Calculated properties

RuIr₃B (P3m1, No. 156)
functional: PBEsol
density ρ: 18.38 g cm⁻³
D(E_F): 0.67 per eV per atom

TlPbBr₃ (Cmcm, No. 63)
functional: r²SCAN+rVV10
formation energy from the elements: -1.02 eV/atom

YAgO₂ (R-3m, No. 166)
functional: PBEsol, on the structure from HSE06, of the electrons alone, at long wavelengths
refractive index n (PBEsol): 2.256
optical birefringence from the PBEsol functional: 0.061

NaCaF₃ (Im-3, No. 204)
functional: r²SCAN
calculated direct band gap: 7.08 eV

SrGe(BO₃)₂ (R-3, No. 148)
functional: HSE06
calculated energy band gap: 6.50 eV

LiCuS (Cmcm, No. 63)
functional: r²SCAN+rVV10
formation energy from the elements: -0.73 eV/atom

MgAs₂O₄ (P2₁/c, No. 14)
functional: r²SCAN
density ρ: 3.83 g cm⁻³
energy above the lowest-energy combination of other phases: 40 meV per atom
cohesive energy: 4.47 eV/atom

Fe₂CrO₄ (Imma, No. 74)
functional: r²SCAN+U
volume: 10.8 A^3/atom

barium monoferrite (BaFe₂S₄)
functional: r²SCAN
CBM effective mass: 3.02 m_e

BaGa₂Ge₂ (I4/mmm, No. 139)
functional: r²SCAN+rVV10
calculated energy band gap: 0.00 eV

InGaN2 (R-3m), -3% biaxial strain in the (0001) plane, other dimensions held
functional: GFN1-xTB (tight binding)
strain energy: 22.26 meV per atom
direction-averaged in-plane stress σ_ip (positive for tension): -10.07 GPa

TaF₅ (C2/m, No. 12)
functional: HSE06
static k value: 3.9

BN (F-43m)
functional: GW (G₀W₀@PBE)
calculated minimum direct band gap: 10.99 eV
measured: BN (hexagonal (h-BN), P63/mmc): smallest direct gap 6.4 eV (film, 300 K, photocurrent spectroscopy)

Ta₂VW₆As (P4/nmm, No. 129)
functional: r²SCAN
formation energy from the elements: -0.16 eV/atom

NaLa₃Fe₄O₁₂ (Im-3, No. 204)
functional: a learned potential, on a structure that the potential relaxed and DFT didn't
V_MLIP (MLIP-relaxed geometry, not DFT-relaxed): 11.42 A^3/atom
MLFF formation energy E_form of the MLFF-optimised structure without DFT re-optimisation: -2.500 eV/atom
MLP-predicted formation energy with respect to competing phases for a structure relaxed by the MLP only, without DFT: 26 meV per atom

Mg₂ZnP₂ (P3m1, No. 156)
functional: LAK
density ρ: 2.97 g cm⁻³

Pd₂HgIn (Pm-3m, No. 221)
functional: r²SCAN
density ρ: 12.57 g cm⁻³
energy above the lowest-energy combination of other phases: 35 meV per atom
cohesive energy: 3.17 eV/atom
D(E_F): 0.33 per eV per atom

CsZrF₅ (P4/m, No. 83)
functional: r²SCAN+rVV10
volume: 20.4 A^3/atom

Mn₂B (I4/mcm, No. 140)
functional: PET-OMAD-S (machine-learned potential)
volume: 8.5 A^3/atom
measured: volume 9.29 Å³/atom (diffraction)

ordered Ga₀.₅Al₀.₅P (P3m1, No. 156), -1% uniaxial strain parallel to [0001]
functional: PBEsol
second-order elastic constant C33: 183.5 GPa
second-order elastic constant C44: 38.71 GPa
strain energy: 1.061 meV per atom
stress along the uniaxial loading direction (positive for tension): -1.661 GPa
Poisson's ratio (Hill): 0.271
longitudinal wave velocity of the polycrystalline aggregate: 6.809 km/s

chalcopyrite CdSnAs₂
functional: r²SCAN+rVV10
volume: 28.0 A^3/atom

monoclinic GeAs (C2/m, No. 12), sheet, number of layers: 1
functional: r²SCAN+D3(BJ)
cleavage energy: 0.36 J m-2

Na₂PtH₄ (I4/mmm, No. 139)
functional: r²SCAN
volume: 12.9 A^3/atom
measured: volume 13.49 Å³/atom (diffraction)

Ga₃BP₄ (P-43m, No. 215)
functional: PBEsol
bulk modulus: 99 GPa

ordered Al₀.₇₅Ga₀.₂₅As₀.₇₅Sb₀.₂₅ (Pm, No. 6)
functional: r²SCAN
formation energy from the elements: -0.48 eV/atom

alpha-AgGaO₂
functional: PBEsol
softest optical mode frequency at q = 0 (negative if unstable): 84.09 cm^-1
Tr(κ_L)/3 at 300 K: 23.20 W/(m·K)
300 K lattice thermal conductivity (LTC) transverse to the c axis: 19.49 W/(m·K)
c-axis κ_lat at 300 K: 30.62 W/(m·K)
mean κ_lat of the monoisotopic crystal at T = 300 K: 23.52 W/(m·K)

kotulskite (PdTe) (P6₃/mmc, No. 194)
functional: PBEsol
(ρλ)_ab: 11.55 10⁻¹⁶ Ω m²
ρλ along the c-axis: 6.858 10⁻¹⁶ Ω m²

NbMoSiC (P-6m2)
functional: PBEsol
softest optical mode frequency at q = 0 (negative if unstable): 107.8 cm^-1
phonon-limited basal-plane resistivity at 300 K: 38.54 μΩ cm
phonon-limited resistivity along the c axis at 300 K: 37.83 μΩ cm
electron-phonon coupling strength λ: 0.831
electron mean free path at 300 K: 3.607 nm

LiBaBi (Pnma, No. 62)
functional: r²SCAN+rVV10
formation energy from the elements: -1.03 eV/atom

ReRu (Pmma, No. 51)
functional: PBEsol, quasi-harmonic to first order
orientationally averaged linear TEC α at T = 300 K (GGA-PBEsol): 5.4 ×10⁻⁶ K⁻¹
DFT-PBEsol average linear TEC in the range 300–1000 K: 5.8 ×10⁻⁶ K⁻¹
GGA-PBEsol mean Grüneisen coefficient at 300 K: 2.09

RbAl(CN₂)₂ (I4/mcm, No. 140)
functional: r²SCAN
density ρ: 2.40 g cm⁻³
energy above the lowest-energy combination of other phases: -3 meV per atom
cohesive energy: 5.44 eV/atom

(100) InGa₂PAs₂ surface (Imm2, No. 44), t_film = 8.1 Å
functional: HSE06@PBE
calculated energy band gap: 1.82 eV